Calculated properties

DFT-PBEsol gives ordered Ba2Sb0.75P0.25 (Amm2, #38) (remark: doubtful: the cell and its end members may not have kept one structure) an alloy formation enthalpy from the I4/mmm parent compounds Ba2Sb and Ba2P of 14.35 meV/atom. DFT-r2SCAN gives Ag3IrF8 (C2, #5) a calculated Eg (with SOC) of 0.00 eV. r2SCAN+rVV10 with HSE06 band edges gives Fd-3m Fe3O4(111) on P63/mmc AgCoO2(0001) (remark: this method failed a lab check: a barrier's change between two metals on one substrate) a Schottky barrier Φn of 1.50 eV and a Schottky barrier Φp of 1.29 eV. DFT-r2SCAN gives YPd2Ga3 (P6/mmm, #191) a number of electrons in occupied 4d states per Y atom of 1.9, an occupied Y 4d band center relative to the Fermi level of -2.37 eV, a number of electrons in occupied 4d states per Pd atom of 9.3, an occupied Pd 4d band center relative to the Fermi level of -3.63 eV, a number of electrons in occupied 4s states per Ga atom of 1.0 and an occupied Ga 4s band center relative to the Fermi level of -7.23 eV. DFT-r2SCAN gives Co2Ni4B (Pbcm, #57) a D_calc of 8.69 g/cc, an energy above the lowest-energy combination of other phases of 78 meV/atom, a cohesive energy per atom of 4.96 eV atom⁻¹ and an electronic density of states at the Fermi level N(EF) of 0.74 per eV per atom. DFT-r2SCAN predicts that Sr2AgAu6Si (C2/m, #12) has an imaginary dielectric function ε2 (interband only) at 0.5 eV of 71, an imaginary dielectric function ε2 (interband only) at 0.75 eV of 54, an imaginary dielectric function ε2 (interband only) at 1 eV of 36, an imaginary dielectric function ε2 (interband only) at 1.25 eV of 27, an imaginary dielectric function ε2 (interband only) at 1.5 eV of 22 and an imaginary dielectric function ε2 (interband only) at 2 eV of 13. DFT-r2SCAN gives Sc6Ni2Ru (Immm, #71) an average QTAIM atomic volume of Sc of 13.7 Å3, an average QTAIM atomic volume of Ni of 23.2 Å3 and an average QTAIM atomic volume of Ru of 36.1 Å3. r2SCAN+rVV10 gives C14H26NiO6 (P-1, #2) a mean atomic volume of 8.1 Å^3/atom. When C14H26NiO6 (P-1) is measured, the volume is 8.66 Å³/atom (293 K, diffraction).